DFT results

compound, symmetry, system, method, remark, theoretical band gap [eV], expt.
La3RhNi2Sn3, -, "(10-10) thin film, slab thickness of about 13 Å, surface indexed in the ordered cell", HSE06, -, 0.00, -
Rb2Li2ZrSe4, C222, -, TASK, -, 3.42, -
Cs2MgGe3Se8, P2_12_12_1, geometry optimized at the r²SCAN+rVV10 level, B3LYP, it relaxed far from the starting structure, 2.80, band gap = 2.04 eV (orthorhombic)
Sc3Cu2, I4/mmm, under 4 GPa pressure, HSEsol, -, 0.00, -
MgGa2Te4, I422, at 2 GPa, HSE06, -, 0.19, -
ScPdAg, Cmcm, shear strain of +3% between the [010] and [100] directions, PBEsol, -, 0.00, -
W4BC, P2/c, 1 + 1 superlattice, HSE06, -, 0.00, -
Pb2Cd4Se3Te3, Cm, -, LDA, -, 0.67, -
Cs2AgCl5, I4mm, -, HSE06, -, 1.04, -
Ca3Mn2SbO9, P-1, -, HSE06, -, 0.59, -
Y2CrMnSi2C, Cm, -, r2SCAN, -, 0.00, -
CaAuIn2, Cmcm, -, HISS+SOC, -, 0.00, "band gap = 0 eV (metallic, no gap)"
Sr4Fe3O10, P-1, -, HSE06, -, 0.86, -
Sc2W, I4/mmm, -, HSE06, -, 0.00, -
W4S5Se3, P3m1, under 1 GPa pressure, optB86b-vdW, -, 0.72, -
Y4SiPTeSe, P2/m, -, LDA, -, 0.00, -
Ta2TiMo5, Fmmm, -, r2SCAN, -, 0.00, -
MnBPO4(OH)2, P3221, -, HSE06, -, 5.86, -
BiO2, I4/m, -, HSE06, -, 0.00, BiO2 (C2/c): band gap = 2.0 eV (powder)
Ag2TeBr6, R-3, -, HSE06+D3(BJ), -, 2.93, -
COS, R3m, -, HSE06+D3, -, 6.18, -
Rb2PbHgCl6, R-3, -, HSE06, -, 2.58, -
Sr3OS2, P-3m1, -, HSE06, -, 3.46, -
VPO4·H2O, C2/c, -, HSE06, -, 3.35, -
Ag2CdSiSe3Te, Cm, under 0.5 GPa pressure, PBEsol, -, 0.25, -
NbNi5, F-43m, under 6 GPa pressure, HSE06, -, 0.00, -
FeBON, P4/nmm, -, HSE06, -, 0.31, -
KCeCl5, C2/c, -, HSE06, -, 2.90, -
Sr2LaFeO6, Fm-3m, -, HSEsol, not the ground state, 2.45, -
Ca2TmTaO6, P2_1/c, -, HSE06, 4f levels left out, 5.75, -
BaPu2Se4, Cmcm, -, r²SCAN+rVV10, -, 0.62, -
LaAu4Sn6, I-42m, -, r2SCAN, -, 0.00, -